crystal	space group	case	measured	method	net magnetic moment [μB/atom]
1T-CrTe2	P-3m1	on the lattice of NbTe2	unstrained CrTe2 (P-3m1): saturation moment per atom = 0.7 μB (magnetisation)	HSE06	0.86
CsGdCl$_{4}$	P$\bar{1}$, no. 2	-	-	r²SCAN+rVV10	0.00
SnV$_{4}$O$_{9}$	P4/n, no. 85	-	-	r²SCAN+U	0.00
NbAu$_{7}$	Fm$\bar{3}$m, no. 225	-	-	r²SCAN	0.33
CsMgNiCl$_{6}$	C2, no. 5	-	-	r²SCAN+U+rVV10	0.00
Y$_{2}$ZrNi$_{3}$Si$_{3}$	P$\bar{6}$m2, no. 187	-	-	r²SCAN	0.00
FeAu$_{2}$Cu	P4/mmm, no. 123	-	-	PBEsol	0.73
arsenic triselenide (As$_{2}$Se$_{3}$)	C2/m, no. 12	-	-	r²SCAN+rVV10	0.00